CaPt3Ga2 [P6/mmm]; r2SCAN; density of states at the Fermi level: 0.20 per eV per atom
Ca4Hf4O11 [#6]; r2SCAN; E_above_hull: 68 meV atom⁻¹; cohesive energy of the solid: 6.89 eV per atom; volumetric mass density: 6.86 g cm⁻³; formation energy E_f calculated with spin–orbit coupling (SOC): -3.465 eV per atom
SnTe [#63]; r²SCAN+rVV10; K/G: 1.60; vl: 2.94 km/s; transverse wave speed cT: 1.72 km/s; average acoustic velocity: 1.90 km/s; θ_Debye: 179 K; minimum lattice thermal conductivity κ_min: 0.35 W/mK; vs experimental value: SnTe (Fm-3m): longitudinal speed of sound 3.23 km/s (298 K), transverse speed of sound 1838 m/s, mean speed of sound 2.066 km/s (polycrystal, 295 K, ultrasonic pulse-echo); SnTe (phase not stated): Debye temperature 132 K (85 to 250 K, from 119Sn recoil-free fraction, Debye model, Mössbauer recoil-free fraction)
BaAgZnGe2 [#119]; r2SCAN; magnitude of the Ge quadrupole coupling constant: 28.2 MHz; highest Ge NQR frequency: 4.62 MHz
Ca5Ge3O11 [#2], Ca monovacancy, site 2i at 0.0 0.03 0.24, in the growth that favours it most; r²SCAN with HSE06 band edges; formation energy (EF = Eg/2): 1.88 eV
ordered GeTe0.25Se0.75 [#160]; r²SCAN+rVV10; principal component of the electric field gradient at the tellurium site: 2.52 ×10²¹ V/m²; EFG asymmetry parameter η at the Te site: 0.00; principal component of the electric field gradient at the selenium site: -5.50 ×10²¹ V/m²; EFG asymmetry parameter η at the Se site: 0.58
Fr2KZnF6 [#225]; r2SCAN; principal component of the electric field gradient at the francium site: 0.00 ×10²¹ V/m²; principal component of the electric field gradient at the potassium site: 0.00 ×10²¹ V/m²; principal component of the electric field gradient at the zinc site: 0.00 ×10²¹ V/m²; principal component of the electric field gradient at the fluorine site: 12.6 ×10²¹ V/m²; EFG asymmetry parameter η at the F site: 0.00
K3Na3MgBr8 [#166]; r²SCAN+rVV10; calculated Eg^dir: 4.84 eV
In7RhGeO8 [#216]; r2SCAN; calculated Eg^dir: 1.15 eV
Ag2MgSiTe4 [#121], antisite Si on the Mg sublattice; r²SCAN+rVV10 with HSE06 band edges (remark: further charges may be stable); charge-state transition level (0/+) referenced to the VBM: 0.41 eV; charge-state transition level (0/+) under the CBM: 1.01 eV; charge-state transition level (2-/0) referenced to the VBM: 1.35 eV; charge-state transition level (2-/0) under the CBM: 0.07 eV
RhIr2Zn8 [Immm]; r2SCAN; hyperbolic bandwidth: 0.00 eV; mean ε2 over 800–2500 nm (interband only, no Drude term): 30
Hf2Ta3MoC6 [#164]; SCAN (remark: doubtful: it includes the strain energy of another functional's geometry); ΔHf: -0.68 eV per atom
KTaO3 [#221], started as P4mm; WC; bulk modulus K: 202 GPa; vs experimental value: bulk modulus 235 GPa (cubic perovskite, adiabatic)
Ti2VZn [#123]; r2SCAN; volume scaling exponent of the magnetic moment: 1.39; bulk modulus: 121 GPa
NaBiGeS3 [#11]; r²SCAN+rVV10 shifted to the HSE06 gap; calculated absorption onset energy minus bandgap: 0.29 eV; energy at which direct absorption first reaches 10 per micrometre: 2.06 eV; α at 589 nm (direct transitions only): 11 per μm; ideal solar cell efficiency η (thickness L = 0.5 μm, direct absorption): 20.5 %
Pr2Ru2O7 [Fd-3m]; r2SCAN (remark: without LO-TO splitting); highest Γ-point phonon frequency: 624 cm⁻¹
CuIn2AsTe2 [I-4m2], holes; HSE06 + SOC; Seebeck coefficient S at T = 900 K and doping concentration 1e+18 cm⁻³: -11 uV/K; Seebeck coefficient S at T = 900 K and doping concentration 1e+19 cm⁻³: 370 uV/K; Seebeck coefficient S at T = 900 K and doping concentration 1e+20 cm⁻³: 214 uV/K; Seebeck coefficient S at T = 900 K and doping concentration 1e+21 cm⁻³: 85 uV/K
Cu3Au-type TiIr3, Ir–Ti antisite pair, charge: 0; r2SCAN; formation energy of a close antisite pair: 2.39 eV
CsFeF4 [#129]; r²SCAN+U; principal component of the electric field gradient at the iron site: -8.12 ×10²¹ V/m²; EFG asymmetry parameter η at the Fe site: 0.00
Ti5Ru4Pd [#123]; r2SCAN; resistivity–mean free path product along the worst axis: 18.4 ×10⁻¹⁶ Ω m²
Er3Co2Zn [#123]; PBEsol; calculated band gap: 0.00 eV
Na3Sr2PaTe6 [#12]; r²SCAN+rVV10; E_above_hull: 1 meV atom⁻¹; cohesive energy of the solid: 3.86 eV per atom; volumetric mass density: 5.11 g cm⁻³; formation energy E_f calculated with spin–orbit coupling (SOC): -1.430 eV per atom
NiSO4·H2O [C2/c]; r²SCAN+U; elastic constant C11: 165 GPa; elastic constant C12: 71.0 GPa; elastic constant C13: 40.2 GPa; elastic constant C22: 99.4 GPa; elastic constant C23: 34.8 GPa; elastic constant C33: 99.2 GPa
KYP2O7 [#63]; r2SCAN; principal component of the electric field gradient at the phosphorus site: 6.09 ×10²¹ V/m²; EFG asymmetry parameter η at the P site: 0.03
Hf2Ti3Co2Pd13 [#123]; r2SCAN; cell volume per atom: 14.8 A^3/atom
Pb3Sn2SeTe4 (110) surface [#139], 9.5 Å film; PBEsol; conduction band minimum below the vacuum level: 3.92 eV
LuIn3 [#221]; r2SCAN; ħω_p: 6.74 eV; Fermi velocity vF (rms): 9.40 ×10⁵ m/s; bulk resistivity × electron mean free path: 11.0 ×10⁻¹⁶ Ω m²
Sc3GeN [#127]; r2SCAN; G-modulus: 73 GPa; Young modulus: 183 GPa
orthorhombic Ca3Mn2O7 [#36]; r²SCAN+U; Λ50 (r2SCAN+U phonon BTE, 300 K): 37.5 nm; four-phonon contribution to the total scattering rate of heat-carrying phonons at 300 K (BTE, r2SCAN+U): 10.2 %
SrMnCoP2 [#119]; r2SCAN; ε′(633 nm): 3.8; ε2 at 633 nm: 11
Cr3Rh2O12 [#60]; r²SCAN+U; cell volume per atom: 12.0 A^3/atom
VB2O4 [#15]; r²SCAN+U; heat capacity per unit mass at constant volume and 298 K: 0.679 kJ/(kg K)